Calculated properties

Calculations on BaCd2Sb2 (P-3m1) with r²SCANh yield a computed least direct gap of 0.65 eV and a density of 6.16 g/cm³. Calculations on HfWAlC (P-6m2) with r2SCAN meta-GGA yield a density of states within about 0.2 eV of the Fermi level of 0.527 states/eV per atom. Calculations on TlV2F6 (C2/m) with r²SCAN+U yield a density of 4.81 g/cm³, an energy above competing phases of -8 meV/atom and a states at Fermi level of 0.21 per eV per atom. With r2SCAN meta-GGA, we obtain for Ra3BaSi2O4 (P21/m) a computed least direct gap of 0.99 eV. Calculations on fluorite-type LaH2 with r2SCAN meta-GGA (remark: without LO-TO splitting) yield a highest zone-center phonon frequency of 961 cm⁻¹. Calculations on MnFe2 (P-3m1) with MEAM (force field) yield an elastic constant C44 of 31.50 GPa, a Poisson's ratio (Hill average) of 0.382, a longitudinal speed of sound in a polycrystal of 5.277 km/s, a transverse speed of sound in a polycrystal of 2.308 km/s and an elastic Debye temperature of 339.2 K. With PBE+D3(BJ), we obtain for a two-dimensional (2D) nanosheet of Ta2Mo2O11 (R-3m) (1 ML) a cleavage energy of 0.47 J/m². With r²SCAN+rVV10, we obtain for Li3InCl6 (P1) a computed least direct gap of 3.49 eV. With GGA-PBE, we obtain for PbGe (110) (F-43m) (film 6.8 angstroms in thickness) a mean distance to the nearest neighbour of 2.800 Å, a distance between the film's outermost nuclei of 5.305 Å and a shortest distance between two atoms of 2.791 Å. Calculations on LiNbTeO6 (R3) with r2SCAN meta-GGA yield a bulk modulus of 119 GPa. With GGA-PBE, we obtain for Mg2RuH6 (Fm-3m) a density of 3.54 g/cm³, an energy above competing phases of -73 meV/atom and a cohesive energy of 2.93 eV/atom. With r²SCAN+rVV10, we obtain for Tl2BrCl (Fm-3m) a volume of 29.1 Å³ per atom. Calculations on KSnSb (P63mc) with r2SCAN meta-GGA yield a computed band gap of 0.62 eV. In experiments on it, the optical gap is 0.54 eV (from a Tauc plot for an indirect gap, at an unstated temperature, by diffuse reflectance). Calculations on Hf4PdH2 (I4/mmm) with GGA-PBEsol yield a density of 12.95 g/cm³ and a states at Fermi level of 0.70 per eV per atom. With GGA-PBEsol, we obtain for layered perovskite Sr2TiO4 (-1% (001) biaxial strain) a lowest optical phonon at the zone centre (negative if imaginary) of 119.0 cm⁻¹, a mean lattice thermal conductivity at 300 K of 6.101 W/(m K), a lattice thermal conductivity across the c axis at 300 K of 6.722 W/(m K), a lattice thermal conductivity along the c axis at 300 K of 4.857 W/(m K) and a mean lattice thermal conductivity at 300 K with a single isotope of each element of 6.123 W/(m K). When Sr2TiO4 (I4/mmm) is measured, the thermal conductivity is 2.9 W/(m K) (film, 200 nm, along c, 295 K, time-domain thermoreflectance). Calculations on a sheet of GaSe (two layers, turned 180°, Se over a hollow) with HSE06 hybrid DFT yield a computed smallest direct gap of 2.484 eV.